Calculations on CaRh4Si2 in P42/mnm with DFT (r2SCAN) yield an interband part of Im ε(ω) at a photon energy of 3 eV of 13 and an interband part of Im ε(ω) at a photon energy of 5 eV of 5.0.
With DFT (r2SCAN), we obtain for In<sub>6</sub>Zn<sub>3</sub>Hf<sub>2</sub>La in C2/m a formation enthalpy of -0.3 eV atom⁻¹.
Calculations on Ni<sub>2</sub>MgLa<sub>2</sub> in Immm with DFT (r2SCAN) yield an electronic DOS at the Fermi energy of 0.85 per eV per atom.
Calculations on a cubic AlAs(110)/tetragonal AlInP<sub>2</sub>(100) [zincblende (110)] junction, fit 3 with hybrid DFT (HSE06) (remark: this method missed its lab check) yield a valence band discontinuity ΔE<sub>v</sub> (positive if higher in AlAs) of 0.09 eV and a conduction band discontinuity ΔE<sub>c</sub> (positive if higher in AlAs) of -0.12 eV.
With DFT (r2SCAN), we obtain for Mg<sub>Si</sub>–O<sub>i</sub> in β-trisilicon tetranitride (remark: Mg_Si–O_i can rearrange into a lower defect) a charge-state transition level (-/2-) referenced to the VBM of 1.16 eV.
With DFT (r2SCAN), we obtain for CrMgNa<sub>2</sub>H<sub>6</sub> in P4/mmm a zz component of the Na electric-field-gradient tensor in its principal axis system of 0.01 ×10²¹ V/m², a zz component of the Mg electric-field-gradient tensor in its principal axis system of 0.90 ×10²¹ V/m², a Mg quadrupolar asymmetry parameter η<sub>Q</sub> of 0.00, an absolute value of the nuclear quadrupole coupling constant of magnesium of 4.33 MHz, a maximum magnesium nuclear quadrupole resonance (NQR) frequency of 1.30 MHz and a zz component of the Cr electric-field-gradient tensor in its principal axis system of -0.56 ×10²¹ V/m².
Calculations on Pt<sub>3</sub>Ge in I4/mcm with DFT (r2SCAN) yield an equilibrium crystal shape (ECS) elongation of 1.08, a flatness of the equilibrium crystal shape of 1, a surface area fraction of the dominant form on the equilibrium crystal shape of 49 %, a surface energy weighted by Wulff facet area fractions of 1.418 J m⁻², an energy of formation for a particle 5 nanometres in size of -0.137 eV atom⁻¹ and an ECS sphericity of 0.95.
With OFR2, we obtain for C14 Mn<sub>2</sub>Ta a formation enthalpy of -0.2 eV atom⁻¹. Experiment gives it a formation enthalpy of -43 kJ/mol (by direct synthesis calorimetry).
Calculations on SnBi<sub>2</sub>CaO<sub>8</sub> in Cmmm with DFT (r2SCAN) yield an average phonon frequency of 332 cm^-1, a Debye temperature from the mean phonon frequency of 637 K, a max. phononic bandgap width of 41 cm^-1, a zero-point vibrational energy of 61.8 meV/atom and a constant-volume specific heat (Cv, 298 K) of 0.334 kJ/(kg K).
With DFT (r2SCAN), we obtain for GdNaO<sub>2</sub> in I4<sub>1</sub>/amd a number of electrons in occupied 5d states per Gd atom of 1.3, a mean energy of the filled gadolinium 5d states measured from the valence band edge of -1.93 eV, a number of electrons in occupied 4f states per Gd atom of 7.1, a mean energy of the filled gadolinium 4f states measured from the valence band edge of -1.97 eV, a number of electrons in occupied 2p states per O atom of 5.0 and a mean energy of the filled oxygen 2p states measured from the valence band edge of -1.39 eV.
Calculations on MnNiAl2 in P4/mmm with DFT (r2SCAN) yield a cell volume per atom of 13 Å3/atom.
Calculations on C28H20Fe2N4O20Sr in P-1 with r²SCAN+rVV10 yield an antiferromagnetic ordering temperature of 1.1 K, a magnetic ordering temperature in the mean-field approximation of 3.1 K, a θ<sub>CW</sub> of -3.3 K, a spin wave (SW) bandwidth W<sub>SW</sub> of 0.33 meV, a speed of the fastest magnons of 0.31 km/s and a slowest magnon speed of 0.02 km/s.
Calculations on IrRh<sub>4</sub> in I4/m with DFT (r2SCAN) yield an electronic DOS at the Fermi energy of 1.20 per eV per atom.
With DFT (r2SCAN), we obtain for SnHf<sub>3</sub>N<sub>2</sub> in P-6m2 a formation enthalpy of -1.3 eV atom⁻¹.
With DFT (r2SCAN), we obtain for La2NiAu2 in C2/m a nearest-neighbour Ni–Au distance of 2.58 Å and a nearest-neighbour La–Ni distance of 2.94 Å.
Calculations on ordered WSe<sub>0.25</sub>S<sub>1.75</sub> in P6<sub>3</sub>mc with hybrid DFT (HSE06) yield a calculated bandgap of 1.7 eV.